DFT results

Compound; Symmetry; Theory; Bulk modulus K [GPa]; experiment
SbS; P-3m1; r²SCAN+rVV10; 34; -
CuCd(SeO3)2; P21/c; r2SCAN meta-GGA; 42; -
Sc4Pt5Al; P4/mmm; r2SCAN meta-GGA; 159; -
Ca4PbO5; I4; SevenNet-0 (machine-learned potential); 88; -
ZnAs2; Pna2_1; r2SCAN meta-GGA; 61; ZnAs2 (P21/c): bulk modulus = 56 GPa
Ba2Sc2Sb2S; I4/mmm; r²SCAN+rVV10; 45; -
HgTaO3; P-4c2; r2SCAN meta-GGA; 132; -
Pt5CdSi; P4/mmm; HSE06 hybrid DFT; 210; -
AgInGeS4; Pnma; r2SCAN meta-GGA; 62; -
Rb4Au6S5; P-62c; r²SCAN+rVV10; 23; -
ZrTe3Se; Ama2; SevenNet-l3i5 (machine-learned potential); 19; -
Ni12GaSi3; P4/mmm; r2SCAN meta-GGA; 230; -
CaLaAgIn; F-43m; r2SCAN meta-GGA; 48; -
BaCo8P4; I4/m; r2SCAN meta-GGA; 152; -
Pd3Pb; Pm-3m; DFT (PBEsol); 160; -
rhombohedral B4C; -; optB86b-vdW; 227; bulk modulus = 243 GPa (rhombohedral boron carbide, single crystal, single-crystal synchrotron XRD in diamond anvil cell to 74 GPa)